Simulation summary

| Formula | Symmetry | System | Functional | Remark | Result | measured |
|---|---|---|---|---|---|---|
| intermetallic VGaAl | I4/mmm, #139 | - | r2SCAN | - | reflectivity (450 nm) 50 %; reflectivity (550 nm) 47 %; reflectivity (633 nm) 49 %; reflectivity (650 nm) 48 % | - |
| LaAsSe3 | Pnma, #62 | - | r2SCAN | - | average QTAIM atomic volume of La 21.6 Å3; average QTAIM atomic volume of As 17.7 Å3; average QTAIM atomic volume of Se 27.8 Å3 | - |
| magnesium boride Mg5B4 | Immm, #71 | - | r2SCAN | - | formation enthalpy -0.02 eV per atom | - |
| La2TeF4 | R-3m, #166 | - | HSE06 | - | ε_inf 4.42; n 2.10; birefringence δ 0.134; reflectance R (hν < Eg) 0.126; optical polarizability 16.1 Å³ per formula unit | - |
| K6Si2OS6 | P2_1/c, #14 | - | r2SCAN+rVV10 | - | elastic stiffness constant C11 38.1 GPa; elastic stiffness constant C12 15.9 GPa; elastic stiffness constant C13 19.4 GPa; elastic stiffness constant C22 45.4 GPa; elastic stiffness constant C23 14.3 GPa; elastic stiffness constant C33 56.2 GPa | - |
| CaGaAlSe4 | P4/nbm | electrons | HSE06 + SOC | - | maximum power factor divided by relaxation time at 300 K 13 ×10¹⁰ W/(m K² s); maximum power factor divided by relaxation time at 600 K 38 ×10¹⁰ W/(m K² s); maximum power factor divided by relaxation time at 900 K 61 ×10¹⁰ W/(m K² s) | - |
| Na2S2O7 | P-1, #2 | - | r2SCAN | - | one-dimensional rms displacement of Na atoms at 298 K 0.147 Å; one-dimensional rms displacement of S atoms at 298 K 0.107 Å; one-dimensional rms displacement of O atoms at 298 K 0.136 Å | - |
| C5H5AuClOP | Fdd2, #43 | - | r2SCAN+rVV10 | - | principal component of the electric field gradient at the chlorine site 14.3 ×10²¹ V/m²; chlorine electric field gradient (EFG) asymmetry parameter 0.25; Cl quadrupolar coupling constant CQ (absolute value) 28.3 MHz; highest Cl NQR frequency 14.3 MHz | - |
| orthorhombic MgSiN2 | Pna2_1, #33 | - | HSE06 | - | calculated Eg (direct) 6.05 eV | MgSiN2 (Pna21): smallest direct gap 6.35 eV (film, optical transmittance) |
| 67HfO2–23.1ZrO2–9.9La2O3 glass (mol%) | - | - | r2SCAN+rVV10 | a learned potential made the glass | dens. 7.99 g/cc | - |
| lithium silver bromide LiAg5Br6 | P3m1, #156 | - | r2SCAN+rVV10 | - | average electron effective mass 0.37 mₑ | - |
| Sr7TeI12 | R-3 | - | r2SCAN+rVV10 | - | distance to the convex hull 37 meV atom⁻¹; crystal binding energy relative to isolated atoms 3.59 eV per atom; mass per unit volume 4.06 g/cc; DFT+SOC formation energy -1.900 eV per atom | - |
| Mo2V2S5Se3 | P1, #1 | - | r2SCAN+D3(BJ)-ATM | doubtful: a missing or small moment may come from starting with too little spin, or none | electronic density of states near the Fermi level (within about 0.4 eV) 0.529 states/eV per atom | - |
| Sc2O2IBr | C2/m, #12 | - | HSE06 | - | calculated electronic band gap of a single layer 3.77 eV | - |
| sodium strontium zinc arsenide Na2SrZnAs2 | Pmc2_1, #26 | - | HSE06 | - | calculated Eg (direct) 0.66 eV; calculated band gap with SOC 0.62 eV | - |
| radium titanium niobium oxide Ra3TiNb2O9 | C2/m, #12 | - | HSE06 | - | calculated bandgap 0.00 eV | - |
| rubidium hafnium fluoride RbHfF5 | Cmce, #64 | Ba_{Rb} | r2SCAN with HSE06 band edges | further charges may be stable | number of unpaired electrons in the +1 charge state 0.00; number of unpaired electrons in the 0 charge state 1 | - |
| intermetallic CaYMgAl | P4mm, #99 | - | r2SCAN | - | Al quadrupolar coupling constant CQ (absolute value) 3.58 MHz; highest Al NQR frequency 1.07 MHz | - |
| α-Al2O3 | R-3c, #167 | Zn_{i} | r2SCAN with HSE06 band edges | further charges may be stable | zero-phonon line energy E_ZPL for capture of a hole by the defect with charge 0 6.57 eV; ⟨ħω⟩ (h⁺ capture, initial q = 0) 77 meV | - |
| intermetallic Ba3Ir2Sn4 | C2/m, #12 | recoil-free γ-ray resonance absorption by tin-119 | r2SCAN | - | average isomer shift relative to CaSnO3 or SnO2 1.97 mm/s | - |
| calcium manganese iron germanide CaMnFeGe2 | I-4m2, #119 | - | r2SCAN | - | Fermi-level density of states 0.24 per eV per atom | - |
| MgGeF4 | C2, #5 | - | r2SCAN and r2SCAN+rVV10 | - | highest polar longitudinal optical phonon frequency 634 1/cm | - |
| scandium nitride (001) covered by nickel (001) | - | - | r2SCAN+rVV10 with HSE06 band edges | - | n-type barrier height -0.02 eV | - |
| Ga2Al2As3Sb | Cmm2, #35 | Si_{As} (site 1 of 2), 1 out of 12 | HSE06 | - | calculated max. energy gap near EF 1.009 eV; calculated occupied-unoccupied gap 0.000 eV | - |
| intermetallic Rh5CdGa4 | P4/mmm, #123 | - | r2SCAN | - | mean E_vac for a set of vacancies 0.60 eV | - |
| intermetallic Pd6CuSn | P4/mmm, #123 | - | r2SCAN | - | elastic shear modulus 38.4 GPa; modulus of elasticity in tension 107 GPa; Poisson's ratio 0.40; mass per unit volume 11.3 g/cc; B 171 GPa; universal anisotropy index A^U 3.2 | - |
| Ga7P2As3Sb2 | R3m | - | GFN1-xTB (tight binding) | - | mean atomic volume 24.9 Å3/atom | - |
| Si20Ge17As5Te58 glass | - | - | r2SCAN+D3 | a learned potential made the glass | E_form 0.039 eV per atom | - |
| SrCaMgF6 | P-31c | holes | r2SCAN + SOC | The holes are so heavy that they may hop rather than move in bands, which the calculation assumes | S (900 K, doping 1e+18 cm⁻³) 925 uV/K; S (900 K, doping 1e+19 cm⁻³) 727 uV/K; S (900 K, doping 1e+20 cm⁻³) 528 uV/K; S (900 K, doping 1e+21 cm⁻³) 329 uV/K | - |
| CsSbF4 | Pbam, #55 | O_{F}, Wyck. 4h, x/a = 0.16, y/b = 0.1, z/c = 0.5 | r2SCAN with HSE06 band edges | - | zero-phonon line (ZPL) for electron capture at q = 0 3.17 eV; structural relaxation energy after a defect of charge 0 captures an electron 1.55 eV; average phonon energy for electron capture in charge state 0 40 meV; lower bound on the HR factor for electron capture at charge 0 38.7; classical electron capture barrier for charge state 0 0.43 eV; PL peak position for radiative electron capture by the 0 charge state 1.62 eV | - |
| yttrium iridium germanide Y3Ir4Ge13 | Pm-3n, #223 | - | r2SCAN | - | total DOS at the Fermi energy calculated with SOC 0.34 per eV per atom | - |
| calcium yttrium sulfide Ca2Y3S6 | C2/m, #12 | - | r2SCAN | - | average QTAIM atomic volume of Ca 13.4 Å3; average QTAIM atomic volume of Y 14.7 Å3; average QTAIM atomic volume of S 32.0 Å3 | - |